Within optB86b-vdW, Co4HfNbSi4 (Cmmm) (+2.4% strain applied along the [100] axis) is found to have an average DOS within approximately ±0.2 eV of the Fermi level of 0.540 states/eV per atom.

URuGa (P-62m) was studied in r²SCAN, where its absorption cross section per unit volume of a small sphere in water from 400 to 700 nm equals 11 μm²/μm³ and its absorption cross section per unit volume of a small sphere in water from 700 to 1350 nm equals 4.1 μm²/μm³.

C8H6O4S2W (P-1) (at 2 gigapascals) was studied in HSE06+D3, where its V/N equals 11.9 Å3/atom. In the lab, C8H6O4S2W (P-1) at ambient pressure shows a volume of 13.60 Å³/atom (100 K, diffraction).

Within r²SCAN, Mg2Y on 4H-SiC(000-1) is found to have an interface energy per unit area of 0.98 J m-2.

GaN was studied in r²SCAN, where its Kurtz–Perry effective second-harmonic generation coefficient d_KP equals 2.33 pm/V, its max. d_SHG (all polarizations parallel) equals 3.55 pm/V and its nonlinear optical Miller delta δ_M equals 0.027 pm/V.

a cubic CaS (100)/tetragonal BaHfN2 (001) junction was studied in r2SCAN+rVV10 with HSE06 band edges, where its valence band offset E_v(film) − E_v(substrate) equals -0.701 eV and its conduction band offset E_c(film) − E_c(substrate) equals 0.553 eV.

Within r²SCAN, La2AuGa12 (P4/nbm) is found to have a bandgap calculated with spin–orbit coupling (SOC) of 0.00 eV.

Within r²SCAN, MgSbF6 (R-3) is found to have a √⟨u²⟩ per Cartesian component for Mg at 0 K of 0.053 Å, a √⟨u²⟩ per Cartesian component for Sb at 0 K of 0.037 Å and a √⟨u²⟩ per Cartesian component for F at 0 K of 0.072 Å.